Computed values

Task: estimate the DFT-PBEsol result for trigonal ZnHgCdS3 (P3m1).
Answer: bulk modulus K 65 GPa

Task: estimate the r2SCAN+rVV10 result for tetragonal TaCl4F (I-4).
Answer: bulk modulus K 11 GPa

Q: What does DFT-r2SCAN give for hexagonal AlNiYb (P-62m)?
A: The bulk modulus K is 88 GPa.

Q: What does DFT-r2SCAN give for hexagonal In3CuZr5 (P-62m)?
A: The bulk modulus K is 105 GPa.

Experimentally, W (Im-3m) has a bulk modulus of 310.6 GPa (single crystal, 298 K, ultrasonic pulse superposition).
Q: What does r2SCAN, Reuss's bound at 300 K give for α-W?
A: The bulk modulus K is 315 GPa.

Q: What does DFT-r2SCAN give for orthorhombic NiHoC2 (Amm2)?
A: The bulk modulus K is 173 GPa.

Task: estimate the DFT-r2SCAN result for rhombohedral IrNi3Mg2 (R-3m).
Answer: bulk modulus K 153 GPa

Task: estimate the DFT-r2SCAN result for tetragonal SnInSc6 (P4/mmm).
Answer: bulk modulus K 68 GPa

Task: estimate the DFT-PBEsol result for trigonal SnMgF6 (P312).
Answer: bulk modulus K 46 GPa

Q: What does MACE-MPA-0 (machine-learned potential) give for tetragonal Ru2LaSb2 (I4/mmm)?
A: The bulk modulus K is 99 GPa.

Q: What does DFT-r2SCAN give for monoclinic HgCu2GeSe3S (Cm)?
A: The bulk modulus K is 66 GPa.

Task: estimate the DFT-r2SCAN result for cubic Be5Pd (F-43m).
Answer: bulk modulus K 152 GPa

Q: What does PET-OMAD-S (machine-learned potential) give for orthorhombic MgP2 (Pna21)?
A: The bulk modulus K is 54 GPa.

Q: What does SevenNet-0 (machine-learned potential) give for tetragonal AgCrSc2 (P4/mmm)?
A: The bulk modulus K is 79 GPa.

Q: What does r2SCAN+rVV10 give for Ge3As2P (C2/m)?
A: The bulk modulus K is 33 GPa.

Task: estimate the r2SCAN+rVV10 result for Hg2ZnSe2S (Cmc21).
Answer: bulk modulus K 61 GPa

Q: What does r2SCAN+rVV10 give for triclinic PdAs2F12 (P-1)?
A: The bulk modulus K is 28 GPa.

Q: What does DFT-r2SCAN give for orthorhombic CuPt2Mg3 (Cmmm)?
A: The bulk modulus K is 111 GPa.

Task: estimate the PET-OMat-S (machine-learned potential) result for cubic HgCa3O (Pm-3m) (same cell size and shape as Ca3ZnO).
Answer: bulk modulus K 53 GPa

Task: estimate the DFT-PBEsol result for tetragonal AuPdSrSi2 (I-4m2).
Answer: bulk modulus K 104 GPa

Q: What does DFT-r2SCAN give for SrPdPt2Si2 (P-3m1)?
A: The bulk modulus K is 115 GPa.

Q: What does DFT-r2SCAN give for trigonal Ru3H (P-3m1)?
A: The bulk modulus K is 321 GPa.

Q: What does r2SCAN+rVV10 give for rhombohedral SnP2S6 (R3)?
A: The bulk modulus K is 25 GPa.

Task: estimate the r2SCAN+rVV10 result for cubic SnCuLi2 (F-43m).
Answer: bulk modulus K 60 GPa